DFT results

Compound	Space group	Case	Functional	Remark	Result	experimental value
amorphous hafnium yttrium titanium oxide (Hf0.44Y0.35Ti0.21O1.825)	-	-	r2SCAN+rVV10	a learned potential made the glass	ρ 6.96 g/cc	-
tetragonal Ni4P2Y	P42/mnm	-	DFT-r2SCAN	-	unscreened free-carrier plasma energy ħω_p 2.82 eV; lowest principal unscreened plasma frequency 2.60 eV; first (lowest) plasmon energy 19.55 eV; plasmonic figure of merit −ε′/ε″ at 633 nm 0.24; solar absorptance of an opaque sample 43 %; light transmittance τv of a 10 nm layer 36 %	-
tetragonal Al3CoPt2	P4/mmm	-	DFT-HSE06	-	lowest q = 0 optical phonon frequency ν_opt (minus sign if imaginary) 51.44 cm⁻¹	-
Gd4BC2Br3	P21/m	-	DFT-r2SCAN	-	electric field gradient Vzz at B -1.26 ×10²¹ V/m²; EFG asymmetry parameter η at the B site 0.48; magnitude of e²qQ/h at the B site 1.23 MHz; position of the highest-frequency peak in the boron NQR spectrum 0.639 MHz	-
monoclinic Na3O6Sr2U	C2/m	-	r2SCAN+U	-	U 6d electron count per atom (filled states) 1.7; barycentre of the filled part of the U 6d band referenced to the valence band edge Ev -3.68 eV; U 5f electron count per atom (filled states) 2.6; barycentre of the filled part of the U 5f band referenced to the valence band edge Ev -1.50 eV; O 2p electron count per atom (filled states) 5.0; barycentre of the filled part of the O 2p band referenced to the valence band edge Ev -2.65 eV	-
orthorhombic Si2N2O(010) with a tetragonal TaO2(100) overlayer, lattice match 4	-	-	r2SCAN+rVV10	-	shortest interfacial contact distance 1.62 Å; dipole-induced potential shift at the interface -0.417 eV	-
tetragonal NiPt2W	I4/mmm	-	DFT-r2SCAN	metallic, and in good metals electrons carry most of the heat	electronic part of the thermal conductivity at 300 K derived from the electrical resistivity via the W–F law 33 W/m-K; Pugh's ratio B/G 2.42; longitudinal sound velocity 4.99 km s⁻¹; transverse speed of sound 2.58 km s⁻¹; vm 2.89 km s⁻¹; Debye temp. 356 K; lower limit of lattice thermal conductivity 0.97 W/m-K	-
orthorhombic CuInO5P	Pnma	-	DFT-r2SCAN	-	vibrational Helmholtz energy A_vib at 50 K 81 meV per atom; vibrational Helmholtz energy A_vib at 100 K 80 meV per atom; vibrational Helmholtz energy A_vib at 200 K 71 meV per atom; vibrational Helmholtz energy A_vib at 298 K 55 meV per atom; vibrational Helmholtz energy A_vib at 600 K -26 meV per atom; vibrational Helmholtz energy A_vib at 1000 K -186 meV per atom	-
BaCr2As2	I4/mmm	(101) surface, ending in As over Cr	DFT-r2SCAN	-	E_surf 0.95 J m⁻²	-
Tl2Ba2CuO6	I4/mmm	-	r2SCAN+U	-	cell volume per atom 16.1 Å³/atom	Tl2Ba2CuO6 (Cmce): volume = 15.87 Å³/atom (diffraction)
trigonal ordered MgTe0.2Se0.8	P3m1	at 300 kelvin	r2SCAN+rVV10	-	median mean free path Λ of thermal energy carriers 58 nm; v_median of heat-carrying phonons 1.9 km s⁻¹; median phonon lifetime (heat-carrying modes) 28 ps	-
cubic Ge3U	Pm-3m	-	DFT-HSE06	-	calculated energy gap 0.00 eV	band gap = 0 eV (a metal, no gap)
monoclinic Br7GaZr	Pc	-	r2SCAN+rVV10	-	magnitude of e²qQ/h at the Zr site 20.9 MHz; position of the highest-frequency peak in the zirconium NQR spectrum 6.01 MHz	-
orthorhombic CuSc3Si2	Pnma	(101) surface plane	r2SCAN+rVV10	-	E_surf 1.60 J m⁻²	-
MnCrTe3	R-3	-	r2SCAN+rVV10	-	size of the spin moment per manganese atom with spin-orbit interaction included 4.10 μB; size of the spin moment per chromium atom with spin-orbit interaction included 3.30 μB; size of the spin moment per tellurium atom with spin-orbit interaction included 0.17 μB; net spin moment μS from a spin-orbit calculation 7.08 μB per formula unit	-
MoSi2-type OsAl2(101) with a rhombohedral MgTiO3(0001) overlayer	-	-	r2SCAN+rVV10	-	work of separation per unit area 1.87 J m⁻²; shortest interfacial contact distance 1.84 Å; dipole-induced potential shift at the interface -1.73 eV	-